r²SCAN predicts that CaGe2Pt2 in #129 has a cell volume per atom of 18.8 Å^3/atom.

PET-MAD-S 1.6 (machine-learned potential) predicts that AlSiO3 in P-31m (+1% biaxial strain in the (0001) plane) has a cell volume per atom of 10.9 Å^3/atom.

r2SCAN+rVV10 predicts that MgGaAlTe2Se2 in P1 has a cell volume per atom of 28.5 Å^3/atom.

optB86b-vdW gives CuI in #63 a cell volume per atom of 28.5 Å^3/atom. When CuI (F-43m) is measured, the volume is 27.74 Å³/atom (diffraction).

r2SCAN+rVV10 predicts that F5Pu in #87 has a cell volume per atom of 14.7 Å^3/atom.

GGA-PBEsol gives LaAlPb in I41md a cell volume per atom of 27.2 Å^3/atom.

r²SCAN gives CaIn2O2 in #8 a cell volume per atom of 17.7 Å^3/atom.

r²SCAN predicts that FeCoNi2 in I4/mmm has a cell volume per atom of 10.8 Å^3/atom.

r²SCAN gives InMn5Pd6 in #10 a cell volume per atom of 15.3 Å^3/atom.

r2SCAN+U gives a disordered solid solution of ZnCrFeO4 in #227 a cell volume per atom of 10.6 Å^3/atom.

WC gives BeS2Zn in #115 ((001) plane strained biaxially by +3%) a cell volume per atom of 17.1 Å^3/atom.

r²SCAN gives Mg2Cu3Si in P63/mmc a cell volume per atom of 14.0 Å^3/atom.